rocksalt common salt (Fm-3m) was studied in PBE+D3(BJ), where its average volume per atom equals 22 Å³/atom. Experimentally, NaCl (Fm-3m) has a volume of 22.42 Å³/atom (295 K, diffraction). Within r2SCAN+U, LiFeF4 (I4_1md) is found to have a crystal density of 3.58 g/cm3.